First-principles data

Within SevenNet-l3i5 (machine-learned potential), Ru3PtPdNi7 (Pmmm, No. 47) is found to have an incompressibility of 232 GPa.

Within DFT-r2SCAN, Rh7Sn (Fm-3m, No. 225) is found to have an incompressibility of 252 GPa.

CaCo2Ga3 (P6/mmm, No. 191) was studied in DFT-r2SCAN, where its incompressibility equals 100 GPa.

Within PET-OMat-S (machine-learned potential), Ca3Mg2Ga (Cmmm) is found to have an incompressibility of 28 GPa.

Within DFT-PBEsol, TaMo2Pt (Ama2, No. 40) is found to have an incompressibility of 269 GPa.

Within DFT-PBEsol, α-Ta2C (P-3m1) is found to have an incompressibility of 272 GPa.

Within r2SCAN+rVV10, Zr2AsTe2 (R-3m, No. 166) is found to have an incompressibility of 43 GPa.

Within DFT (LDA), RbTlS5 (Cm, No. 8) is found to have an incompressibility of 19 GPa.

MoNi2Al (P4/mmm, No. 123) was studied in PET-OMat-S (machine-learned potential), where its incompressibility equals 188 GPa.

Within r2SCAN+rVV10, defect stannite HgIn2Te4 is found to have an incompressibility of 30 GPa. Measurements on it find a bulk modulus of 29.9 GPa (defect stannite, single crystal, ultrasonic pulse superposition).

niobium phosphide (NbP) (P-6m2, No. 187) was studied in DFT-r2SCAN, where its incompressibility equals 192 GPa. As measured, NbP (I41md) has a bulk modulus of 207 GPa (synchrotron XRD in a diamond anvil cell).

Within DFT-r2SCAN, Pd2Cu (I4/mmm, No. 139) is found to have an incompressibility of 178 GPa.